BaB12H12 (space group P31c) by r2SCAN → highest polar longitudinal optical phonon frequency 2594 cm^-1
EuB2O4Cl (space group P-1, No. 2) by r2SCAN → me* at 14° from [01−1] 28 m_0, me* at 20° from [110] 38 m_0, me* at 18° from the (100) plane normal 44 m_0
NaLuTe2 (space group R-3m, No. 166) by HSE06 → ΔHf -1.48 eV/atom
film of orthorhombic Nb2B3(010) on rhombohedral KLaO2(10-11), lattice match 2 by r²SCAN+rVV10 → d_min (film–substrate) 1.96 Å, interfacial dipole 3.28 eV
NbNi4Cu (space group F-43m, No. 216) by r2SCAN → minimum Ni–Ni interatomic distance 2.31 Å, distance between the nearest niobium and nickel atoms 2.72 Å, distance between the nearest nickel and copper atoms 2.72 Å
film of cubic In2O3(100) on orthorhombic SrY2O4(001) by r²SCAN+rVV10 → d_min (film–substrate) 2.01 Å, interfacial dipole 0.706 eV
ZrMo2 (space group P63/mmc) by r2SCAN → ε″ (interband, 0.5 eV) 42, ε″ (interband, 0.75 eV) 63, ε″ (interband, 1 eV) 63, ε″ (interband, 1.25 eV) 53, ε″ (interband, 1.5 eV) 44, ε″ (interband, 2 eV) 32
La5YN6 (space group C2/m, No. 12), CB electrons by r²SCAN + spin-orbit coupling (remark: The undoped crystal's own electrons and holes change the coefficient by 10 μV/K or more up to 10¹⁸ per cm³ at 300 K, up to 10¹⁹ at 600 K and up to 10²⁰ at 900 K, and the second set's often at heavier doping and lower temperature too. Those values hang on the gap, and on giving electrons and holes the same relaxation time. r2SCAN usually makes a gap too narrow. HSE06 gives these bands a gap of 0.74 eV) → peak τ-scaled power factor σS²/τ at 300 K 9.1 ×10¹⁰ W/(m K² s), peak τ-scaled power factor σS²/τ at 600 K 24 ×10¹⁰ W/(m K² s), peak τ-scaled power factor σS²/τ at 900 K 41 ×10¹⁰ W/(m K² s)
Y2RhIrIn4 (space group Amm2, No. 38), 193Ir Mössbauer effect by r2SCAN → isomer shift at Ir nuclei with respect to a metallic Ir absorber 0.22 mm/s
MnP-type IrSi by r²SCAN-L → ΔHf -0.61 eV/atom; vs experiment: formation enthalpy = -134 kJ/mol (298 K)
Sc3IrRhPb (space group I4/mmm) by PBEsol → average volume per atom 18.9 A^3/atom
a-Ti0.9Al0.1O1.42N0.35/GaN heterojunction by dielectric-dependent PBE0 (remark: a learned potential made the glass) → calculated band gap of the dielectric 3.60 eV
Rh2AuAl (space group P4/mmm, No. 123) by r2SCAN → reflectivity at 450 nm 58 %, reflectivity at 550 nm 56 %, reflectivity at 633 nm 57 %, reflectivity at 650 nm 57 %
Y2MgRu (space group P4/mmm) by r2SCAN → average volume per atom 24.2 A^3/atom
Cr3Si-type Zr3Hg by r2SCAN → ΔHf -0.22 eV/atom
PdIn2 (space group Fm-3m, No. 225) by r2SCAN → bulk modulus 90 GPa
Ba3GaO (space group Pnma), (010) surface, ending in half a plane of Ba over O and, on the other side, ending in half a plane of Ba over BaGa by r²SCAN+rVV10 → mean specific surface energy 0.72 J/m², average isotropic surface stress (positive = tensile) 0.2 N/m
CaMoO4 (space group C2/m, No. 12) by r2SCAN → D_calc 3.31 g/cc; vs experiment: CaMoO4 (powellite, I41/a): density = 4.34 g/cm³ (natural mineral, typical average)
Sc3GaN4 (space group I4/mmm, No. 139), P = 10 GPa by PET-OMat-S+D3(BJ) (machine-learned potential) (remark: without LO-TO splitting) → top zone-centre optical mode 607 cm^-1
TiPd4Zn3 (space group I4/mmm) by r2SCAN → ε″ (interband, 3 eV) 20, ε″ (interband, 5 eV) 7.4
BaCrF4 (space group C2/m) by r²SCAN+U → Curie temperature 4.0 K, mean-field transition temperature TMF 7.5 K, Weiss temperature 7.5 K, bandwidth of the spin-wave dispersion 1.9 meV, spin wave stiffness parameter Dsw 1.6 meV Å², exchange stiffness A 0.02 pJ/m
Cu2NiS2 (space group P-421m), double counting: fixed, bands: pbesol, kelvin: 600 by PBEsol+DMFT at 600 K with a fixed double counting → magnetic-ion character at the poorer band edge in DMFT, set to 0 if gapless or if a wide band determines the gap 0.00 %
Y3RuGa3 (space group C2/m, No. 12), 99Ru Mössbauer effect by r2SCAN → isomer shift at Ru nuclei with respect to a metallic Ru absorber -0.29 mm/s, signed quadrupole coupling constant (QCC) of Ru -0.50 mm/s, principal component of the electric field gradient at the ruthenium site -6.44 ×10²¹ V/m², asymmetry parameter of the electric field gradient at Ru 0.18
Y2PtCuGa4 (space group Amm2, No. 38) by r2SCAN → minimum Ga–Ga interatomic distance 2.53 Å, distance between the nearest copper and gallium atoms 2.58 Å, distance between the nearest platinum and gallium atoms 2.63 Å, distance between the nearest yttrium and copper atoms 2.91 Å, distance between the nearest yttrium and platinum atoms 2.91 Å
HfO2 (space group Pbcn, No. 60) by r²SCAN+U → net magnetization 0.00 μ_B/atom
Pr2Zn6Ge3 (space group P-62m), neutral Zn vacancy, site 3g at 0.71 0 0.5, Zn-rich by r2SCAN → formation energy 0.50 eV
orthorhombic NdGaO3 by BLYP → average volume per atom 12.4 A^3/atom; vs experiment: volume = 11.44 Å³/atom (diffraction)
MgCd5HfO8 (space group Immm, No. 71) by r2SCAN → directionally averaged hole effective mass (harmonic mean) 0.840 m_0, highest phonon frequency at q = 0 for the cell used in the calculation 609.1 cm^-1, enthalpy of mixing ΔH_mix from the Fm-3m end members Mg6HfO8 and Cd6HfO8 26.15 meV atom⁻¹
rock-salt SrTe (space group Fm-3m) by HSE06 → n-type Fermi surface complexity factor Nv*K* from HSE06 4, smallest principal electron effective mass (HSE06) 0.35 m_0, largest principal electron effective mass (HSE06) 0.35 m_0, smallest HSE06 direct gap between the first and second conduction bands near the band edge 2.27 eV, assured electron complexity factor (HSE06) 4, assured m*_DOS,e (HSE06) 0.88 m_0
Ni5ZnTe (space group P4/mmm, No. 123) by r2SCAN → shear modulus 62.9 GPa, Young's modulus (Y) 167 GPa, Poisson ratio 0.33, D_calc 8.91 g/cc, B 160 GPa, universal elastic anisotropy (AU) 1.3
Y2Au2Al (space group Cmmm, No. 65) by PET-MAD-S 1.6 (machine-learned potential) → ΔHf -0.80 eV/atom
Ti6Al2O (space group P-3m1, No. 164), P = 6 GPa by WC → optical reflectivity at a wavelength of 589 nm 55.74 %, n(589 nm) 3.138, absorption index k at 589 nm 3.352, n(193 nm) 1.497, absorption index k at 193 nm 1.925